Calculated properties

formula & space group & system & method & remark & result & observed \\
\hline
Rb$_{2}$LaInBr$_{6}$ & P2$_{1}$/c & - & r²SCAN+rVV10 & - & nearest neighbours (La–Br) 2.93 Å; nearest neighbours (In–Br) 3.19 Å; nearest neighbours (Rb–Br) 3.39 Å & - \\
La$_{3}$Rh$_{8}$Pt & R$\bar{3}$m & - & r2SCAN & - & plasma frequency 3.61 eV; rms Fermi velocity 3.26 ×10⁵ m/s; resistivity times mean free path 13.1 ×10⁻¹⁶ Ω m²; lowest plasma frequency 2.97 eV; highest plasma frequency 3.90 eV; resistivity times mean free path along best axis 11.6 ×10⁻¹⁶ Ω m² & - \\
CrAm$_{2}$SbO$_{7}$ & Imma & - & r²SCAN+U & - & electron mass (along b) 3.6 m_e; electron mass (along a) 3.7 m_e; electron mass (along c) 6.1 m_e & - \\
CaMg$_{2}$Ag$_{4}$Zn & R$\bar{3}$m & - & r2SCAN & - & mean Bader charge (Ca) 1.40 e; mean Bader charge (Mg) 1.48 e; mean Bader charge (Ag) -1.12 e; mean Bader charge (Zn) 0.13 e & - \\
V$_{2}$Cu$_{3}$Pd$_{3}$ & C222 & - & mBEEF & not the ground state & density of states within about 0.4 eV of the Fermi level 0.665 states/eV per atom; spin polarisation near the Fermi level 50.60 %; largest spin moment on one atom 2.012 μB & - \\
TiO2(B) & C2/m & holes & r²SCAN+SOC & The holes are so heavy that they may hop rather than move in bands, which the calculation assumes & Seebeck coefficient at 600 K (doping 1e+18 per cm³) 851 μV/K; Seebeck coefficient at 600 K (doping 1e+19 per cm³) 653 μV/K; Seebeck coefficient at 600 K (doping 1e+20 per cm³) 455 μV/K; Seebeck coefficient at 600 K (doping 1e+21 per cm³) 259 μV/K & - \\
MgGa$_{2}$SiO$_{6}$ & R3 & - & PBEsol & - & hole mass (harmonic mean over directions) 1.802 m_e; median energy of the optical transitions 10.83 eV & - \\
Mn2CrS3 & Ibam & - & r2SCAN & - & density 3.57 g/cm³; energy above competing phases 56 meV/atom; cohesive energy 4.13 eV/atom & - \\
tetragonal cesium lead bromide & - & -2% uniaxial strain along [001] & HSE06 & - & theoretical smallest direct gap 2.524 eV; hole mass (harmonic mean over directions) 0.210 m_e; energy relative to the unstrained cell 2.228 meV/atom; uniaxial stress, positive in tension -0.872 GPa & unstrained CsPbBr3 (Pnma): hole mass = 0.24 m_e (single crystal, angle-resolved photoelectron spectroscopy) \\
rock-salt gallium telluride & Fm$\bar{3}$m & - & r2SCAN & - & reflectance (450 nm) 55 %; reflectance (550 nm) 64 %; reflectance (633 nm) 51 %; reflectance (650 nm) 48 % & - \\
MnInCr4Se8 & F-43m & - & r2SCAN & - & field gradient Vzz (Mn) 0.00 ×10²¹ V/m²; field gradient Vzz (In) 0.00 ×10²¹ V/m²; field gradient Vzz (Cr) -0.94 ×10²¹ V/m²; field gradient's asymmetry (Cr) 0.00; quadrupole coupling size (Cr) 3.40 MHz; highest NQR line (Cr) 1.70 MHz & - \\
RhOF & P2$_{1}$ & - & r2SCAN & - & elastic constant (C11) 151 GPa; elastic constant (C12) 130 GPa; elastic constant (C13) 104 GPa; elastic constant (C22) 193 GPa; elastic constant (C23) 127 GPa; elastic constant (C33) 273 GPa & - \\
La$_{2}$Pd$_{6}$Si & P$\bar{3}$m1 & - & r2SCAN & - & quadrupole coupling size (Pd) 176 MHz; highest NQR line (Pd) 48.7 MHz; field gradient Vzz (Si) -2.79 ×10²¹ V/m²; field gradient's asymmetry (Si) 0.00 & - \\
TiNbS$_{4}$ & C2/m & - & r²SCAN+rVV10 & - & permittivity at 633 nm (ε1) 2.8; permittivity at 633 nm (ε2) 11 & - \\
lead bismuth oxyiodide & I4mm & - & PBEsol & - & onset of strong absorption (10 per μm) 2.550 eV; reflectance at 589 nm 28.88 %; refractive index at 589 nm 3.322; extinction coefficient at 589 nm 0.053; refractive index at 193 nm 1.778; extinction coefficient at 193 nm 1.908 & - \\
Ti$_{4}$Nb$_{2}$Zn$_{3}$C$_{3}$ & C2/c & - & r2SCAN & - & field gradient Vzz (Nb) 10.1 ×10²¹ V/m²; field gradient's asymmetry (Nb) 0.03; quadrupole coupling size (Nb) 78.1 MHz; highest NQR line (Nb) 13.0 MHz & - \\
Pd$_{3}$Au$_{3}$Al$_{2}$ & P$\bar{6}$2m & - & r2SCAN & - & wavelength (dip in reflectance) 480 nm; reflectance (dip in reflectance) 43 % & - \\
Hf$_{2}$Ge & I4/mcm & - & HSE06 & - & lowest optical phonon at the zone centre (negative if imaginary) 80.50 cm⁻¹ & - \\
β-gallium oxide & - & C on the O site next to F on the O site & r2SCAN & the host may rearrange around C_O–F_O(+3) & metastable transition level above valence band (+4/+3) 0.84 eV; metastable transition level above valence band (+3/+2) 1.49 eV & - \\
Mo7Co6 & R-3m & +4.5% uniaxial strain along [1-100], other dimensions held & PBEsol & - & density of states within about 0.4 eV of the Fermi level 1.104 states/eV per atom; energy relative to the unstrained cell 33.33 meV/atom; uniaxial stress, positive in tension 17.80 GPa & - \\
Na$_{3}$Pa$_{2}$TaN$_{6}$ & C2/m & - & r2SCAN & - & formation energy -1.30 eV per atom & - \\
Sr$_{2}$LaLuF$_{10}$ & C2 & - & SevenNet-0 (machine-learned potential) & - & formation energy -4.02 eV per atom & - \\
NH$_{4}$TlBr$_{3}$ & P1 & - & r²SCAN+rVV10 & - & nearest neighbours (N–H) 1.02 Å; nearest neighbours (H–Br) 2.35 Å; nearest neighbours (Tl–Br) 2.59 Å & - \\
orthorhombic palladium diselenide & - & - & r²SCAN+SOC & The undoped crystal's own electrons and holes change the coefficient by 10 μV/K or more up to 10²⁰ per cm³ at 300 K, up to 10²⁰ at 600 K and up to 10²⁰ at 900 K, and the second set's often at heavier doping and lower temperature too. Those values, of which some even have their sign reversed, hang on the overlap, and on giving electrons and holes the same relaxation time. r2SCAN can close a real gap. HSE06 gives these bands a gap of 0.57 eV & undoped conductivity over relaxation time (300 K) 2.9 ×10¹⁸ per Ω m s; undoped conductivity over relaxation time (600 K) 7.0 ×10¹⁸ per Ω m s; undoped conductivity over relaxation time (900 K) 12 ×10¹⁸ per Ω m s & - \\
WPd$_{7}$ & I4/mmm & - & r2SCAN & - & nearest neighbours (Pd–Pd) 2.70 Å; nearest neighbours (W–Pd) 2.70 Å & - \\
Ti6Ir2In & C2/m & - & r2SCAN & - & field gradient Vzz (In) -9.47 ×10²¹ V/m²; field gradient's asymmetry (In) 0.42; quadrupole coupling size (In) 177 MHz; highest NQR line (In) 29.1 MHz & - \\
Sr3Ir7Ga2 & R-3m & - & r2SCAN & - & width of hyperbolic range 0.00 eV; mean interband ε2 from 800 to 2500 nm 57 & - \\
Mn$_{2}$WAl & P4/mmm & - & r2SCAN & - & colour CIELAB (L*) 80; colour CIELAB (a*) 2; colour CIELAB (b*) 3; colour CIELAB (C*) 3 & - \\
MoNiPt$_{2}$ & Pmmm & - & r2SCAN & - & resistivity times mean free path along worst axis 10.5 ×10⁻¹⁶ Ω m² & - \\
YScAu & P$\bar{6}$2m & - & r2SCAN & - & colour CIELAB (L*) 74; colour CIELAB (a*) 7; colour CIELAB (b*) 1; colour CIELAB (C*) 7 & - \\
La$_{5}$CoSn & P4/mmm & - & r2SCAN & - & volume 30.2 Å³ per atom & - \\
Ba$_{5}$Rh$_{2}$Pd$_{2}$Ge$_{4}$H$_{5}$F & I$\bar{4}$m2 & - & PBEsol & - & theoretical band gap 0.00 eV & - \\